LaNi5 (P6/mmm, 6 atoms per cell, diffraction) | measured | volume of the unit cell 86.76 Å³, or 14.46 Å³ per atom
SmGe3Rh5 (P63/m, 108 atoms per cell, diffraction) | measured | volume of the unit cell 1742 Å³, or 16.13 Å³ per atom